First-principles data

[r2SCAN+U+rVV10] monoclinic CoCrI6 in C2/c: ρλ figure of merit along the worst transport axis = 81.2 ×10⁻¹⁶ Ω m², degree of spin polarization of the current = 98 %
[DFT (r2SCAN)] monoclinic Ta2O5 in C2/m, O 1s core level, reference: IrO2, in space group 136: binding energy relative to the valence band maximum = 528.41 eV, core-level shift (CLS) = -1.59 eV, initial-state CLS = -3.07 eV, core-hole screening contribution to the binding energy shift = 1.48 eV
[r2SCAN+rVV10] monoclinic Pb35Bi2Ti11O72 in Pm: net spin moment = 0.0 Bohr magnetons per atom
[r2SCAN + SOC] hexagonal W3MoSe4S4 in P-6m2 (remark: The undoped crystal's own electrons and holes change the coefficient by 10 μV/K or more up to 10¹⁹ per cm³ at 900 K, and the second set's often at heavier doping and lower temperature too. Those values hang on the gap, and on giving electrons and holes the same relaxation time. r2SCAN usually makes a gap too narrow. HSE06 gives these bands a gap of 0.95 eV): a-axis Seebeck coefficient αa (undoped, T = 600 K) = -200 μV/K, a-axis Seebeck coefficient αa (undoped, T = 900 K) = -164 μV/K
[DFT (r2SCAN)] tetragonal La2Pd9Ag in P4/mmm: average Bader charge of La = 1.47 e, average Bader charge of Pd = -0.34 e, average Bader charge of Ag = 0.15 e
[r2SCAN with HSE06 band edges] pseudowollastonite (CaSiO3) in C2/c, Li on the Ca site (Li_Ca), 4e (0, 0.66, 0.25), under optimal growth conditions for forming this defect (remark: further charges may be stable): defect formation energy of the 0 charge state for EF at the valence band edge = 2.06 eV, defect formation energy of the -1 charge state for EF at the valence band edge = 3.84 eV
[DFT-PBE] beta-K3AlF6 in I4/m: calculated electronic band gap = 6.4 eV
[DFT (r2SCAN)] NiIn3 in P4/nmm: formation energy per atom = -0.1 eV atom⁻¹
[hybrid DFT (HSE06)] orthorhombic BaNb2Xe5F22 in Fmmm: clamped-ion dielectric permittivity ε(∞) = 2.27, optical index n = 1.51, Δn = 0.117, optical reflectivity at photon energies below Eg = 0.041, αel = 41.4 Å³ per formula unit
[r2SCAN+rVV10] K3La3SnS8 in R-3m: average Bader charge of K = 0.82 e, average Bader charge of La = 1.93 e, average Bader charge of Sn = 1.69 e, average Bader charge of S = -1.24 e
[DFT (r2SCAN)] NbW4 in C2/m, (11-1) surface: γ_surf = 3.8 J m⁻²
[DFT (r2SCAN)] LaPt5Ga2 in Immm: electric field gradient Vzz at La = 6.93 ×10²¹ V/m², quadrupole asymmetry parameter for lanthanum = 0.51, La NQCC (absolute value) = 34.5 MHz, maximum lanthanum nuclear quadrupole resonance (NQR) frequency = 7.20 MHz, electric field gradient Vzz at Ga = 6.47 ×10²¹ V/m², quadrupole asymmetry parameter for gallium = 0.69
[DFT (r2SCAN)] Ca3Pd2Zn3 in Cmcm: optical dielectric constant (real part, 633 nm) = -9.8, ε″(633 nm) = 13
[DFT (r2SCAN)] orthorhombic RhGa3 in Cmcm: mean atomic volume = 16 Å³/atom; vs experiment: RhGa3 (Cmc21): volume 15.56 Å³/atom (diffraction)
[DFT (r2SCAN)] Y2MoO6 in I41/acd, at 300 K: lattice thermal conductivity (kL) = 2.5 W/(m K), isotopically pure lattice thermal conductivity = 2.5 W/(m K), lattice contribution to the thermal conductivity with 100 nm grains = 2.4 W/(m K), lattice contribution to the thermal diffusivity = 1.0 mm²/s, volumetric heat capacity at constant volume = 2.45 MJ/(m³ K), heat-capacity-weighted anharmonic linewidth (% of frequency) = 4.2
[DFT-PBEsol] BaSr2MgTe4 in P2/m: lowest zone-centre optic mode frequency (negative when imaginary) = 40.84 1/cm, average high-frequency dielectric constant = 7.009, direction-averaged n(0) = 2.647
[DFT (r2SCAN)] tetragonal ScPd5Sb in P4/mmm: calculated electronic band gap = 0.0 eV
[hybrid DFT (HSE06)] TlAgOsCl6 in C2: calculated electronic band gap = 1.4 eV
[DFT (r2SCAN)] tetragonal MgHfZr2N in P4/mmm: interband contribution to ε2 at 0.5 eV = 25, interband contribution to ε2 at 0.75 eV = 29, interband contribution to ε2 at 1 eV = 29, interband contribution to ε2 at 1.25 eV = 23, interband contribution to ε2 at 1.5 eV = 19, interband contribution to ε2 at 2 eV = 17
[r2SCAN+rVV10] tetragonal LaCu2Sb2O4Te2 in I4/mmm: ωp = 2.72 eV, √⟨v_F²⟩ = 5.23 ×10⁵ m/s, ρ·λ = 37.4 ×10⁻¹⁶ Ω m², minimum plasma energy ħω_p = 0.69 eV, largest principal value of ωp = 3.29 eV, figure of merit ρλ along the optimal transport axis = 25.8 ×10⁻¹⁶ Ω m²
[DFT (r2SCAN)] Hf4Rh5In in P4/mmm: optical dielectric constant (real part, 633 nm) = -0.72, ε″(633 nm) = 11
[DFT (r2SCAN)] monoclinic Na2In2IrO6 in C2/m: first-neighbor distance r(Ir–O) = 2.02 Å, first-neighbor distance r(In–O) = 2.17 Å, first-neighbor distance r(Na–O) = 2.38 Å
[DFT (r2SCAN)] tetragonal La2ScRh3Sb4 in P-4m2: electric field gradient Vzz at La = 2.84 ×10²¹ V/m², quadrupole asymmetry parameter for lanthanum = 0.29, La NQCC (absolute value) = 14.1 MHz, maximum lanthanum nuclear quadrupole resonance (NQR) frequency = 3.01 MHz, electric field gradient Vzz at Sc = 0.51 ×10²¹ V/m², quadrupole asymmetry parameter for scandium = 0.00
[DFT (r2SCAN)] rhombohedral Cs2Rb6AuIn11 in R-3c: formation energy per atom = -0.3 eV atom⁻¹
[r2SCAN + SOC] hexagonal BaReH9 in P63/mmc, electrons: maximum PF/τ at 900 K = 33 ×10¹⁰ W/(m K² s)
[Boltzmann equation in PET-OMat, on a structure that the potential relaxed and DFT didn't] rhombohedral KGdO2 in R-3m, temperature: 300: relative coherence contribution to the lattice thermal conductivity at 300 K (BTE, machine-learned potential) = 2.88 %, 4-phonon scattering normalised by total scattering for heat-transporting modes at 300 K (phonon Boltzmann equation, MLFF) = 11.1 %, MFP below which phonons contribute 50% of κ_lat at 300 K (ML potential, BTE) = 20.5 nm, lattice thermal conductivity along the a axis at 300 K from the Boltzmann transport equation with a machine learning interatomic potential = 7.58 W/(m K), lattice thermal conductivity κb at 300 K from BTE calculations with an ML potential = 7.58 W/(m K), lattice thermal conductivity κL in the c direction at 300 K from the phonon BTE with a machine learning interatomic potential = 2.60 W/(m K)
[rMS-RPBEl] orthorhombic WMoSi2 in Imm2: calculated electronic band gap = 0.0 eV
[r2SCAN+rVV10] Pnma FeB(210) on Fm-3m NaCl(100): d_min (film–substrate) = 2.76 Å, interfacial dipole = 1.31 eV
[r2SCAN+rVV10] SrSb2 in P21/m: C44 = 28.1 GPa, C55 = 13.1 GPa, C66 = 35.6 GPa, C15 = -6.0 GPa, C25 = 3.8 GPa, C35 = -5.8 GPa
[r2SCAN+rVV10] rhombohedral CsKPtH2 in R3m: calculated direct band gap = 2.61 eV, calculated Eg (with SOC) = 2.08 eV
[hybrid DFT (HSE06)] monoclinic Cu3NiBr8 in C2/m: highest Ni on-site moment magnitude within atom-centered spheres = 1.64 Bohr magnetons, highest Cu on-site moment magnitude within atom-centered spheres = 0.57 Bohr magnetons, highest Br on-site moment magnitude within atom-centered spheres = 0.19 Bohr magnetons
[hybrid DFT (HSE06)] trigonal SrAgGaF6 in P-31c: calculated electronic band gap = 4.6 eV